Calculated properties

crystal  symmetry  case  lab value  method  remark  result
Pd3Au2Bi2  C2/m, monoclinic  -  -  r²SCAN  -  Im ε_inter at ħω = 0.5 eV 39; Im ε_inter at ħω = 0.75 eV 37; Im ε_inter at ħω = 1 eV 35; Im ε_inter at ħω = 1.25 eV 34; Im ε_inter at ħω = 1.5 eV 30; Im ε_inter at ħω = 2 eV 22
Y2Pd3PtAl4  P-4m2  -  -  r²SCAN  -  4d orbital population per Y atom (occupied states) 1.9; occupied Y 4d band center relative to the Fermi level -2.34 eV; 4d orbital population per Pd atom (occupied states) 9.3; occupied Pd 4d band center relative to the Fermi level -3.85 eV; 5d orbital population per Pt atom (occupied states) 9.0; occupied Pt 5d band center relative to the Fermi level -3.95 eV
amorphous In74Hf21Sn5 oxide  -  -  -  r²SCAN+rVV10  a learned potential made the glass  Cahill minimum lattice thermal conductivity at 300 K 0.86 W/m·K; high-temperature k_min from the Cahill model 0.95 W/m·K; speed of sound (longitudinal) 4.79 km s⁻¹; transverse speed of sound 2.39 km s⁻¹
Li2IrGa  F-43m, cubic  -  -  HSE06 with spin–orbit coupling  -  electrical conductivity per relaxation time σ/τ of the undoped material at 300 K 920 ×10¹⁸ per Ω m s; electrical conductivity per relaxation time σ/τ of the undoped material at 600 K 920 ×10¹⁸ per Ω m s; electrical conductivity per relaxation time σ/τ of the undoped material at 900 K 910 ×10¹⁸ per Ω m s
YZn3N3  P63/mmc, hexagonal  -  -  SevenNet-0 (machine-learned potential)  -  polycrystalline shear modulus in the Voigt-Reuss-Hill approximation 61.27 GPa; Hill Young's modulus EH 159.9 GPa; elastic stiffness c11 234.2 GPa; elastic stiffness c12 108.8 GPa; elastic stiffness c13 89.30 GPa; elastic stiffness c33 195.4 GPa
manganese sulfate  C2/c, monoclinic  -  -  r²SCAN+U  -  electron density-of-states effective mass 0.74 m0; conduction band effective density of states Nc at 300 K 1.6e+19 cm⁻³; energy distance to the next-lowest conduction band with the same spin orientation 0.48 eV; hole effective mass 6.7 m0; hole density-of-states effective mass 8.4 m0; hole effective density of states (Nv) at 300 K 6.1e+20 cm⁻³
NO3Br  P212121  -  -  r²SCAN+rVV10  without LO-TO splitting  maximum zone-center phonon frequency (no LO-TO splitting) 1601 cm^-1
Mg3Cd5S5Te3  P3m1, trigonal  -  -  PET-OMat-S (machine-learned potential)  -  bulk modulus K 44 GPa
InSn2I5  I4/mcm, tetragonal  -  -  r²SCAN+rVV10  -  Bader partial charge averaged over In sites 0.69 e; Bader partial charge averaged over Sn sites 0.98 e; Bader partial charge averaged over I sites -0.53 e
Sr3P14  P21/c  Si on P's site, site 4e at 0.38 0.71 0.73  -  r²SCAN with HSE06 band edges  further charges may be stable  zero-phonon line (ZPL) for electron capture at q = 0 1.74 eV; dFC (electron capture, initial charge state 0) 0.54 eV; average vibrational quantum for electron capture by a centre of charge 0 31 meV; lower bound to the Huang-Rhys S factor for electron capture at a centre in charge state 0 17.4; classical barrier height Eb for radiationless electron capture at defect charge 0 0.66 eV; PL peak position for radiative electron capture by the 0 charge state 1.20 eV
FeBi2  I4/mcm  spins up-down-up-down  -  rev-vdW-DF2  doubtful  total energy with respect to the ferromagnetically initialised state 205.2 meV per Fe atom
YNi4Sn  Cmmm  -  -  mBEEF  -  volume per atom 14.9 Å^3/atom
CdMn2SSe2  Imm2, orthorhombic  on the lattice of CdZn2SSe2  -  r²SCAN  -  average distance from each atom to its closest neighbor 2.423 Å; mean Mn-site bond distance (CN = 4) 2.454 Å
LaCu2GaSi  P4/nmm, tetragonal  -  -  r²SCAN  -  volume per atom 17.6 Å^3/atom
CeZnGeO  P4/nmm, tetragonal  -  -  r²SCAN  -  distance between the nearest cerium and oxygen atoms 2.34 Å; distance between the nearest zinc and germanium atoms 2.55 Å
C14H20Se4  P21/c, monoclinic  -  -  r²SCAN+rVV10  -  heat of formation 0.07 eV per atom
Sr2PdGa3Sn4  P-4m2, tetragonal  -  -  r²SCAN  -  reflectivity at 450 nm 58 %; reflectivity at 550 nm 56 %; reflectivity at 633 nm 57 %; reflectivity at 650 nm 57 %
SrMg2N2  P-3m1, trigonal  -  -  HSE06  -  calculated Eg (direct) 2.96 eV
CdGaSbS  Pmn21, orthorhombic  -  -  r²SCAN  -  modulus of rigidity 26 GPa; modulus of elasticity 68 GPa
Ba3MgPu2O9  P-3m1, trigonal  -  -  r²SCAN  -  ΔE to next VB (same spin) 0.01 eV
CaAu8Zn2  C2/m  -  -  r²SCAN  -  Im ε_inter at ħω = 0.5 eV 87; Im ε_inter at ħω = 0.75 eV 78; Im ε_inter at ħω = 1 eV 53; Im ε_inter at ħω = 1.25 eV 35; Im ε_inter at ħω = 1.5 eV 27; Im ε_inter at ħω = 2 eV 18
RbCaSb  -  (100)-oriented film, about 11 Å thick, with Mg for the outermost Ca  -  GGA-PBEsol  -  average distance from each atom to its closest neighbor 3.174 Å; thickness between the outermost atoms 8.022 Å; substituent–host NN distance in the slab 2.932 Å
Dy3CuGeSe7  P63, hexagonal  point defect Mg_Cu, in the growth that favours it most  -  r²SCAN with HSE06 band edges  -  formation energy (EF = Eg/2) 0.78 eV
Ir (001) coating on bixbyite-type Sc2O3 (110)  -  -  -  r²SCAN+rVV10  this method failed a lab check: a work of adhesion's change between two substrates  W_sep 1.73 J/m²; min(W_sep, 2γ_metal) 1.73 J/m²; wetting angle 121 deg
MgTi2MnIr2Al2  P-4m2  -  -  r²SCAN  -  avg. Bader vol. (Mg) 5.2 Å^3; avg. Bader vol. (Ti) 10.1 Å^3; avg. Bader vol. (Mn) 13.2 Å^3; avg. Bader vol. (Ir) 31.6 Å^3; avg. Bader vol. (Al) 8.1 Å^3
GaSnO2  P63/mmc  -  -  r²SCAN+rVV10  -  volume per atom 12.8 Å^3/atom
Ca3SbAs  Pmmn, orthorhombic  -  -  r²SCAN+rVV10  -  electron density-of-states effective mass 0.54 m0; conduction band effective density of states Nc at 300 K 1e+19 cm⁻³; energy difference between the first and second conduction bands 0.67 eV; hole effective mass 0.53 m0; hole density-of-states effective mass 0.80 m0; hole effective density of states (Nv) at 300 K 1.8e+19 cm⁻³
Ag2BrI  -  isolated sheet, two layers, turned 180°, I over a hollow  -  LDA  -  interlayer binding energy of the bilayer 0.169 J/m²
wurtzite ZnTe  P63mc  -  ZnTe (F-43m): electronic permittivity = 7.28 (300 K); ZnTe (cubic (-43m), F-43m): refractive index = 2.91 (at 700 nm)  r²SCAN+rVV10 shifted to the HSE06 gap  -  n∞ 2.71; electronic dielectric constant 7.33; index of refraction at 589 nm 2.96; Δn(λ → ∞) 0.023; birefringence at 589 nm 0.022; photon energy at which the direct absorption coefficient reaches 1 μm⁻¹ 2.42 eV
cesium manganese bromide  P63/mmc, hexagonal  -2% biaxial strain in the (0001) plane  -  r²SCAN  not the ground state; doubtful  reciprocal of the direction-averaged inverse hole effective mass 1.123 m0
anti-litharge copper(I) iodide  -  -  CuI (F-43m): volume = 29.08 Å³/atom (diffraction)  r²SCAN+rVV10  -  volume per atom 26.1 Å^3/atom
Ca2CuAu3Ga4  P-4m2, tetragonal  -  -  r²SCAN  -  heat of formation -0.54 eV per atom